DFT results

| Crystal | Space group | Case | Theory | Remark | Result | experimental value |
|---|---|---|---|---|---|---|
| monoclinic NbAs2 (niobium diarsenide) | #12 | - | PBEsol | - | V/N 17.7 A^3/atom | volume 18.01 Å³/atom (295 K, diffraction) |
| orthorhombic Y3Ir2Ga2 | #57 | - | r2SCAN | - | occupation n_4p per Ga atom 2.4; centre of gravity of the occupied Ga 4p states with respect to the Fermi energy -2.57 eV | - |
| trigonal InBP2 | #156 | +1.5% (0001) biaxial strain | PBEsol | - | V/N 18.2 A^3/atom | - |
| monoclinic C10Cl8 (octachloronaphthalene) | #14 | Se(Cl) center, defect on 4e at 0.47, 0.5, 0.16, at the chemical potentials of the phases the host would decompose to | r2SCAN+rVV10 with HSE06 band edges | - | formation energy at the VBM for charge state +1 2.76 eV; formation energy at the VBM for charge state 0 2.57 eV; formation energy at the VBM for charge state -1 4.33 eV | - |
| monoclinic Ta2NbRu6Pt3 | #12 | under an applied pressure of 4 GPa | SevenNet-0 (machine-learned potential) | without LO-TO splitting | highest-frequency Γ mode without LO–TO splitting 197 cm-1 | - |
| tetragonal Ca2Pt4GaSn3 | #115 | - | r2SCAN | - | imaginary part of the interband dielectric function at 3 eV 6.1; imaginary part of the interband dielectric function at 5 eV 6.5 | - |
| orthorhombic PtGe2 (platinum digermanide) | #58 | - | r2SCAN | - | axial thermal expansivity (1/a)(da/dT) at 300 K -1.2 10⁻⁶/K; b-axis CTE at 300 K -1.2 10⁻⁶/K; coefficient of thermal expansion (CTE) in the c direction at 300 K 45.0 10⁻⁶/K | - |
| Cs2PdPt2S4 | Fmmm | - | r2SCAN+rVV10 | - | Vzz(Cs) -7.18 ×10²¹ V/m²; EFG asymmetry parameter η at the Cs site 0.35; unsigned quadrupole coupling constant (QCC) of Cs 0.595 MHz; highest pure quadrupole resonance frequency of cesium 0.126 MHz; Vzz(S) -3.18 ×10²¹ V/m²; EFG asymmetry parameter η at the S site 0.80 | - |
| hexagonal NbSe (niobium monoselenide) | #187 | - | PET-OMat-S (machine-learned potential) | - | E_form -0.54 eV atom⁻¹ | - |
| Mn3Co4Al | I4/mmm | - | r2SCAN | - | free-carrier plasma frequency 2.34 eV; vF,rms 2.27 ×10⁵ m/s; resistivity–mean free path product (ρλ) 23.7 ×10⁻¹⁶ Ω m²; minimum plasma frequency 2.13 eV; largest intraband plasma frequency 2.44 eV; ρλ product along the best axis 21.2 ×10⁻¹⁶ Ω m² | - |
| tetragonal SrTiO3 | I4/mcm | - | r2SCAN | - | ΔE_hull 0.0 meV per atom; cohesion energy 6.45 eV atom⁻¹; calculated density 5.11 g/cm³ | SrTiO3 (Pm-3m): density 5110 kg/m³ (298 K) |
| orthorhombic GaTeCl | #58 | Te(i) center | r2SCAN+rVV10 with HSE06 band edges | further charges may be stable | donor level (+/0) above Ev 0.81 eV; donor level (+/0) below Ec 2.22 eV; transition level (0/2−) above Ev 2.38 eV; transition level (0/2−) below Ec 0.65 eV | - |